When HoTiSi [P4/nmm] is calculated with r2SCAN meta-GGA (remark: without LO-TO splitting), the highest-frequency Γ mode without LO–TO splitting is 320 cm⁻¹.
As measured, BaF2 (fluorite, Fm-3m) has a highest zone-centre phonon of 240.9 cm⁻¹ (single crystal, 300 K, Raman spectroscopy). We ran r2SCAN meta-GGA on orthorhombic barium difluoride [Pnma, orthorhombic] (remark: without LO-TO splitting) and found that its highest-frequency Γ mode without LO–TO splitting is 338 cm⁻¹.
When CdZn2In2O6 [R3m, rhombohedral] (under biaxial strain of -1.5% in the (11-20) plane) is calculated with HSE06 hybrid DFT (remark: without LO-TO splitting), the highest-frequency Γ mode without LO–TO splitting is 686 cm⁻¹.
Measurements on InAs (P63mc) find a highest zone-centre phonon of 217.2 cm⁻¹ (nanostructure, 78 K, Raman scattering). We ran PET-MAD-S 1.6+D3(BJ) (machine-learned potential) on wurtzite InAs [P63mc] (+1.6% uniaxial strain along [0001], other dimensions held) (remark: without LO-TO splitting) and found that its highest-frequency Γ mode without LO–TO splitting is 210 cm⁻¹.
When CoMn2S4 [C2/m, monoclinic] is calculated with r2SCAN meta-GGA (remark: without LO-TO splitting), the highest-frequency Γ mode without LO–TO splitting is 340 cm⁻¹.
We ran PET-OMat-S (machine-learned potential) on Co3Ni3Pt2 [R3m, rhombohedral] (remark: without LO-TO splitting) and found that its highest-frequency Γ mode without LO–TO splitting is 222 cm⁻¹.
When Ba3Mn2WO9 [P-3m1, trigonal] is calculated with r2SCAN+U (remark: has imaginary modes; without LO-TO splitting), the highest-frequency Γ mode without LO–TO splitting is 801 cm⁻¹.
When thallium hexachlorostannate (Tl2SnCl6) [Fm-3m, cubic] (under biaxial strain of +0.75% in the (001) plane) is calculated with DFT (PBEsol) (remark: without LO-TO splitting), the highest-frequency Γ mode without LO–TO splitting is 306 cm⁻¹.
When Cs2HgGeSe4 [I-42m, tetragonal] ([110] axis strained uniaxially by -2.4%) is calculated with DFT (PBEsol) (remark: without LO-TO splitting), the highest-frequency Γ mode without LO–TO splitting is 263 cm⁻¹.
We ran PET-MAD-S 1.6 (machine-learned potential) on CsAsH [C2/m, monoclinic] (remark: without LO-TO splitting) and found that its highest-frequency Γ mode without LO–TO splitting is 2006 cm⁻¹.
In experiments on PdSe2 (Pbca), the highest zone-centre phonon is 271.5 cm⁻¹ (orthorhombic puckered pentagonal layered, 300 K, Raman). We ran PET-MAD, harmonic, on a structure that the potential relaxed and DFT didn't on orthorhombic palladium diselenide (remark: without LO-TO splitting) and found that its highest-frequency Γ mode without LO–TO splitting is 263 cm⁻¹.
When Mg5ZnS2Te4 [P3m1, trigonal] ((0001) plane strained biaxially by +2.4%, remaining dimensions unchanged) is calculated with DFT (PBEsol) (remark: without LO-TO splitting), the highest-frequency Γ mode without LO–TO splitting is 353 cm⁻¹.
We ran rVV10 on PdNO2Cl6 [Cmmm, orthorhombic] (under an applied pressure of 1.5 GPa) (remark: without LO-TO splitting) and found that its highest-frequency Γ mode without LO–TO splitting is 2235 cm⁻¹.
When SnGeAs2 [I-42d] is calculated with PET-OMAD-S (machine-learned potential) (remark: doubtful: it relaxed to a cell whose proportions differ from the given one's by over 8%; without LO-TO splitting), the highest-frequency Γ mode without LO–TO splitting is 245 cm⁻¹.
We ran rigid-ion Morse (force field) on calcium zirconium trioxide (CaZrO3) [R-3c, rhombohedral] (remark: without LO-TO splitting) and found that its highest-frequency Γ mode without LO–TO splitting is 928 cm⁻¹.
We ran r2SCAN meta-GGA on Cs2HfGe3O9 [P63/m] (remark: without LO-TO splitting) and found that its highest-frequency Γ mode without LO–TO splitting is 961 cm⁻¹.